Simulation summary

## tetragonal RbCu₄PoS₂ in P4mm
r2SCAN results
ρ: 6.22 g/cm3
ΔE vs. competing phases: 69 meV atom⁻¹
cohesive energy: 3.44 eV/atom
electronic density of states at the Fermi level N(EF): 0.19 per eV per atom

## trigonal GaBNP in P3m1, biaxially strained by +3.6% in the (0001) plane
HSE06@PBE results
calculated Eg: 1.1 eV

## Ti3InH in Pm-3m
r2SCAN results
remark: the magnetic order is undecided
total magnetic moment per atom: 0.0 Bohr magnetons per atom

## Heusler YCu₂In in Fm3̄m
PET-OMAD-S (machine-learned potential) results
polycrystalline longitudinal elastic wave velocity vl: 4.211 km/s
vt (polycrystal): 2.162 km/s
Debye temperature derived from elastic moduli: 277.9 K

## tetragonal LiPd₂Sn₆ in P4/mbm
r2SCAN results
ρ: 7.97 g/cm3
ΔE vs. competing phases: 52 meV atom⁻¹
cohesive energy: 3.52 eV/atom
electronic density of states at the Fermi level N(EF): 0.40 per eV per atom

## monoclinic FeMoO₄ in P2/c
r2SCAN+U results
maximum local magnetic moment: 3.42 Bohr magnetons
saturation magnetisation μ_0M_s: 0.00 T

## B2 ScAg, [001] axis strained by +3%, remaining dimensions unchanged
PBEsol results
average nearest-neighbour interatomic distance: 2.958 Å
d_min(Sc–first shell): 2.958 Å
maximum first-shell bond length around scandium: 2.958 Å

## monoclinic KAgCrF₆ in P2/m
r2SCAN+U results
total magnetic moment per atom: 0.0 Bohr magnetons per atom

## hexagonal CaGaSn in P6₃/mmc
r2SCAN results
heat of formation: -0.6 eV/atom

## brownmillerite Sr₂ScGaO₅
r2SCAN results
ρ: 4.82 g/cm3
ΔE vs. competing phases: -29 meV atom⁻¹
cohesive energy: 5.82 eV/atom

## monoclinic Na₄Ni₅O₁₀ in C2/m
r2SCAN+U results
remark: the magnetic order is undecided
maximum local magnetic moment: 1.66 Bohr magnetons
saturation magnetisation μ_0M_s: 0.00 T
E(lowest non-FM order) − E(FM): -1 meV per magnetic atom

## LiAgTe in P63mc
r2SCAN+rVV10 results
cell volume per atom: 23 Å3/atom

## orthorhombic K₂NaAlP₂ in Ibam
HSE06 results
calculated Eg: 2.4 eV

## rhombohedral Ba₂NH in R3̄m, biaxially strained by +1% in the (0001) plane
PBEsol results
unit cell dimension a: 4.007 Å
c lattice constant: 20.29 Å
ρ: 5.114 g/cm3
average nearest-neighbour interatomic distance: 2.810 Å
d_min(N–first shell): 2.751 Å
maximum first-shell bond length around nitrogen: 2.751 Å
expt.: unstrained Ba2NH (R-3m): a = 4.026, c = 20.493 Å (293 K, diffraction)

## trigonal SnSi₃ in P3m1, biaxially strained by +1% in the (0001) plane
PET-MAD-S 1.6 (machine-learned potential) results
E_strain: 2.343 meV atom⁻¹
average in-plane normal stress (+ tensile, − compressive): 1.570 GPa

## RbBaNiO3 in Cmce
r2SCAN+U results
ρ: 5.08 g/cm3
ΔE vs. competing phases: -20 meV atom⁻¹

## tetragonal CrTi₃O₈ in P4̄m2
r2SCAN+U results
cell volume per atom: 11 Å3/atom

## tetragonal LuAgTe₂ in P4̄2₁m
r2SCAN results
ε_inf: 9.98

## orthorhombic ZrTa₂NbN₄ in Cmmm, at p = 3 GPa
SevenNet-l3i5 (machine-learned potential) results
cell volume per atom: 11 Å3/atom

## Mn2VO4 in C2/m
r2SCAN results
heat of formation: -2.2 eV/atom

## cubic IrGaSi in F4̄3m, wavelength: 532, thickness: 10
PBE results
minimum plasma frequency over polarization directions: 7.37 eV
532 nm reflectivity: 43 %
plasmonic FOM (−Re ε/Im ε) at 532 nm: 0.00
CIE 1976 lightness (L*): 71
colour coordinate a*: 7
CIELAB yellow-blue coordinate b*: -10

## rhombohedral Ba₂Pt₉Ag₂Zn₆ in R3̄m
r2SCAN results
total magnetic moment per atom: 0.0 Bohr magnetons per atom

## (100) tetragonal ThRhSi₃ surface in I4mm, 8.5-Å-thick slab
r2SCAN results
work function φ: 3.9 eV

## rhombohedral CaPtF₆ in R3̄
r2SCAN+rVV10 results
total magnetic moment per atom: 0.0 Bohr magnetons per atom

## rhombohedral PdAlO₂ in R3̄m
PBEsol with the coupling to phonons results
γ: 1.15 mJ/(mol K²)

## hexagonal Y₃Hg₅ in P6̄2m
r2SCAN+rVV10 results
current spin polarisation (positive for majority spin): 0.0 %
rms electron velocity at the Fermi level: 5.43 10⁵ m/s
ħω_p (minimum over directions): 3.72 eV
ρλ: 14.3 10⁻¹⁶ Ω m²
ρλ along the best axis: 8.2 10⁻¹⁶ Ω m²
ρλ along the worst axis: 22.8 10⁻¹⁶ Ω m²

## antifluorite K₂Te
PET-MAD-S 1.6 (machine-learned potential) results
cell volume per atom: 45 Å3/atom
expt.: volume = 45.15 Å³/atom (diffraction)

## trigonal SrCd₂As₂ in P3̄m1
r2SCAN results
shear modulus G: 32 GPa
elastic modulus: 79 GPa

## cubic KBaSb₂O₆ in Fm3̄m
r2SCAN results
spectral width of the transparent region above the lowest plasmon frequency: 1.87 eV
width of the photon-energy interval showing hyperbolic behaviour: 0.00 eV
CIE 1976 a,b chroma: 69
CIE 1976 lightness (L*): 34
colour coordinate a*: 66
CIELAB yellow-blue coordinate b*: 22

## orthorhombic NbPdGe in Pnma
r2SCAN results
ρ: 9.49 g/cm3
ΔE vs. competing phases: 14 meV atom⁻¹
cohesive energy: 5.32 eV/atom
electronic density of states at the Fermi level N(EF): 0.56 per eV per atom

## WTe2 in Pmn21, sheet, 3 layers
PBE+D3(BJ) results
cleavage energy Ecl: 0.6 J/m²

## K2CdSnS4 in Pc
r2SCAN, of the electrons alone, at long wavelengths results
index of refraction: 2.049
double refraction: 0.086